Simulation summary

At the DFT (r2SCAN) level, rhombohedral U$_{3}$ThLi$_{4}$Se$_{8}$ (R$\bar{3}$m, #166) shows a cell volume per atom of 24.4 Å³/atom.

At the r²SCAN + SOC level, electron carriers in rhombohedral RhLaCa$_{3}$O$_{6}$ (R$\bar{3}$c, #167) shows a Seebeck coefficient α for a doping density of 1e+18/cm³ at 300 K of -789 μV/K, a Seebeck coefficient α for a doping density of 1e+19/cm³ at 300 K of -591 μV/K, a Seebeck coefficient α for a doping density of 1e+20/cm³ at 300 K of -393 μV/K and a Seebeck coefficient α for a doping density of 1e+21/cm³ at 300 K of -198 μV/K.

At the r²SCAN+rVV10 level, triclinic Na$_{2}$Sb$_{5}$O$_{3}$S$_{2}$C$_{2}$N$_{2}$F$_{9}$ (P$\bar{1}$, #2) shows a first-neighbor distance r(C–N) of 1.18 Å, a first-neighbor distance r(C–S) of 1.61 Å, a first-neighbor distance r(Sb–F) of 1.96 Å, a first-neighbor distance r(Sb–O) of 1.98 Å and a first-neighbor distance r(Na–F) of 2.22 Å.

At the DFT (r2SCAN) level, orthorhombic GaRhEr (Pnma, #62) shows a reflectivity at 450 nm of 50 %, a reflectivity at 550 nm of 52 %, a reflectivity at 633 nm of 55 % and a reflectivity at 650 nm of 55 %.

According to DFT (r2SCAN), tetragonal MnMgGe (P4/nmm, #129) has a cell volume per atom of 17.5 Å³/atom. Experimentally, it has a volume of 17.21 Å³/atom (diffraction).

According to r²SCAN+U, triclinic SrCaFeP$_{2}$O$_{8}$ (P$\bar{1}$, #2) has an rms vibrational amplitude of Fe in the a direction at 298 K of 0.090 Å, an rms vibrational amplitude of Fe in the b direction at 298 K of 0.096 Å, a root mean square atomic displacement (Fe, ∥ c, 298 K) of 0.087 Å, an rms vibrational amplitude of P in the a direction at 298 K of 0.077 Å, an rms vibrational amplitude of P in the b direction at 298 K of 0.074 Å and a root mean square atomic displacement (P, ∥ c, 298 K) of 0.077 Å.

According to DFT (r2SCAN), a (10$\bar{1}$0)-oriented NiAs-type BiNi surface (Bi-terminated, with 2 Ni beneath) has a surface energy σ of 0.74 J/m2.

According to r²SCAN+rVV10, a single Al ↔ Sr site swap in monoclinic Al$_{2}$Sr$_{3}$As$_{4}$ (C2/c, #15) (charge: 0) has an E$_{f}$ (close antisite pair) of 3.47 eV.